Formula	Space group	Case	Theory	Remark	Result	measured
perovskite KMgF3	Pm-3m	-	DFT (r2SCAN)	-	volumetric mass density 3.17 g/cm^3; signed distance to the hull of all other phases (positive above) -24 meV/atom; atomization energy per atom 4.62 eV/atom	density 3.15 g/cm³ (perovskite, single crystal, 293 K, bulk density)
Ga3SbSe2Br2	Imm2, No. 44	-	hybrid DFT (HSE06)	-	computed bandgap 1.71 eV	-
HfFe6Ga6	Immm	-	DFT (r2SCAN)	-	maximum local magnetic moment 2.53 μB; saturation magnetisation μ_0M_s 0.90 T; magnitude of the spin polarisation of the Fermi-level density of states 42 %; energy change from FM to the most stable non-FM ordering 28 meV per magnetic atom	-
Sr2NiFeO6	Fm-3m	-	r2SCAN+U	-	volumetric mass density 5.72 g/cm^3; signed distance to the hull of all other phases (positive above) 61 meV/atom; DOS at the Fermi level 0.35 per eV per atom	-
Rb4Br3Cl	Pm-3m, No. 221	-	DFT (PBEsol)	-	bulk modulus B 14 GPa	-
Ra2TeF2	I4/mmm, No. 139	-	r2SCANh	-	heat of formation -3.30 eV/atom	-
Pb2B2O5	C2/c	-	DFT (r2SCAN)	without LO-TO splitting	maximum zone-center phonon frequency (no LO-TO splitting) 1406 cm^-1	-
V12Cr	I4/m	-	DFT (PBE)	-	volumetric mass density 6.38 g/cm^3; signed distance to the hull of all other phases (positive above) 1 meV/atom; atomization energy per atom 5.30 eV/atom; DOS at the Fermi level 1.66 per eV per atom	-
CoPt2Ni3	C2/m, No. 12	-	PET-OMat-S (machine-learned potential)	-	shear modulus (VRH average) 94.01 GPa; polycrystalline Young's modulus (Hill) 244.9 GPa; Poisson's ratio (Hill) 0.303; polycrystalline longitudinal sound velocity 4.928 km/s; transverse elastic wave velocity in the polycrystal 2.622 km/s; θD from elastic constants 374.3 K	-
YZnAl	P-3m1, No. 164	-	DFT (r2SCAN)	-	volumetric mass density 4.83 g/cm^3; atomization energy per atom 3.55 eV/atom; DOS at the Fermi level 0.411 per eV per atom	-
LiBaF3	Pm-3m	at 2 GPa	rev-vdW-DF2	-	computed bandgap 6.73 eV	LiBaF3 (Pm-3m) at ambient pressure: band gap 9.8 eV
zinc-blende GaP	-	-	DFT (PBEsol)	-	isotropic average of the lattice thermal conductivity tensor at 300 K 101.1 W/(m·K); average lattice thermal conductivity of the isotopically pure crystal at 300 K 112.6 W/(m·K)	thermal conductivity 77 W/(m K) (300 K, handbook value)
TiCu	P3m1, No. 156	-	DFT (PBEsol)	-	atomic volume 14.1 Å³ per atom	TiCu (P4/mmm): volume 14.08 Å³/atom (diffraction)
ZnVCl4	Pmc21, No. 26	-	r2SCAN+U	-	maximum local magnetic moment 2.40 μB; saturation magnetisation μ_0M_s 0.00 T; energy change from FM to the most stable non-FM ordering -127 meV per magnetic atom	-
NiCrF6	R-3, No. 148	-	DFT (r2SCAN)	-	total magnetic moment per atom 0.00 μB per atom	-
LaZn	Pm-3m	-	DFT (PBEsol)	-	a 3.688 Å; volumetric mass density 6.763 g/cm^3; average distance from each atom to its closest neighbor 3.194 Å; shortest La–neighbor distance in the first coordination shell 3.194 Å; d_max from La to its first coordination shell 3.194 Å	a = 3.75 Å (B2 (CsCl type))
Pb2Al3I13	R32, No. 155	-	DFT (PBE)	-	volumetric mass density 2.34 g/cm^3; signed distance to the hull of all other phases (positive above) -7 meV/atom; atomization energy per atom 2.53 eV/atom	-
ScNiAs	F-43m, No. 216	-	DFT (PBE)	-	volumetric mass density 5.97 g/cm^3; signed distance to the hull of all other phases (positive above) 33 meV/atom; atomization energy per atom 4.93 eV/atom	-
Cs3CrF5	P4/mbm	-	DFT (r2SCAN)	the magnetic order is undecided	maximum local magnetic moment 3.07 μB; saturation magnetisation μ_0M_s 0.24 T; energy change from FM to the most stable non-FM ordering 0.0 meV per magnetic atom	-
ScMg2Ga2Al5	Cmmm, No. 65	-	DFT (r2SCAN)	-	total magnetic moment per atom 0.00 μB per atom	-
PdTe2	P-3m1	+2.4% biaxial strain in the (0001) plane	PET-MAD-S 1.6 (machine-learned potential)	-	lowest ω_opt(Γ) (< 0 if imaginary) 69.42 cm^-1	-
Cu3PS4	I-42m	-	DFT (r2SCAN)	the crystal is unstable	energy released on O2 uptake 4.94 eV per molecule	-
rhombohedral FeF3	R-3c, No. 167	-	r2SCAN+U	-	heat of formation -2.64 eV/atom	formation enthalpy -1042 kJ/mol (298 K)
RuNbCN	R3m, No. 160	-	DFT (PBEsol)	-	lowest ω_opt(Γ) (< 0 if imaginary) 187.3 cm^-1	-